First-principles data

rhombohedral chromic sulfide [R3̄, No. 148] by GW (G₀W₀@r2SCAN) => computed energy band gap 1.43 eV [lab value: band gap = 0.98 eV (powder, UV-Vis absorption)]
oxide argyrodite Li₆PO₅Br by SG4 => computed energy band gap 5.29 eV
tetragonal NaCu₂TaSe₄ [P4̄2m, No. 111] by DFT-HSE06 => computed energy band gap 2.45 eV
CuGa0.125B0.875Se2 [I-42d], random alloy by DFT-HSE06 => computed energy band gap 2.44 eV
rhombohedral CaHfN₂ [R3̄m, No. 166] by DFT-HSE06 => computed energy band gap 1.45 eV
Hf3PtS2Se6 [P2/m], +1% uniaxial strain along [010], other dimensions held by HSE06+D3 => computed energy band gap 0.90 eV
orthorhombic SrAlH₅ [Pbcm, No. 57] by DFT-HSE06 => computed energy band gap 3.85 eV
monoclinic rubidium cyanamide [C2/m, No. 12] by rev-vdW-DF2 => computed energy band gap 2.94 eV
monoclinic Ca₈Rh₂Au [Cm, No. 8] by DFT-r2SCAN => computed energy band gap 0.00 eV
tetragonal LaIrAs [I4₁md, No. 109] by DFT-PBEsol => computed energy band gap 0.00 eV [lab value: band gap = 0 eV (a metal, no gap)]
tetragonal CaTi₄Rh₅ [P4/mmm, No. 123] by DFT-r2SCAN => computed energy band gap 0.00 eV
tetragonal SrPdN [P4₂/mmc, No. 131] by DFT-HSE06 => computed energy band gap 0.00 eV
tetragonal K₂TlTaSe₄ [I4̄2m, No. 121], under biaxial strain of -1.2% in the (001) plane by ωB97X => computed energy band gap 7.37 eV
BaCoIrGe2 [I-4m2] by DFT-r2SCAN => computed energy band gap 0.00 eV
rhombohedral calcium nitride fluoride [R3̄m, No. 166] by DFT-HSE06 => computed energy band gap 3.10 eV
trigonal CaRhTeO₆ [P312, No. 149] by DFT-r2SCAN => computed energy band gap 0.22 eV
orthorhombic C₁₅H₁₆N₄O₄ [C222₁, No. 20] by DFT-HSE06 => computed energy band gap 3.24 eV
MgAs2, (001) film, about 8 Å thick, with Bi for the outermost As by HISS => computed energy band gap 1.69 eV
tetragonal Rb₄RhGeCl₁₂ [P4/mmm, No. 123] by DFT-HSE06 => computed energy band gap 1.46 eV
rhombohedral CdGaSbTe [R3m, No. 160] by MS-PBEl => computed energy band gap 0.00 eV
orthorhombic Cs₂Cu₂Cl₂IBr [Amm2, No. 38] by BEEF-vdW => computed energy band gap 1.71 eV
orthorhombic Rb₂Ag₂HfS₄ [C222, No. 21] by DFT-HSE06 => computed energy band gap 2.77 eV
Ba2InSbSe5 [Cmc21], on the r2SCAN+rVV10 structure by B3LYP => computed energy band gap 1.83 eV [lab value: band gap = 1.92 eV (powder)]
tetragonal Zr₄AgGa [I422, No. 97], uniaxially strained by -2.4% along [100] by HISS => computed energy band gap 0.00 eV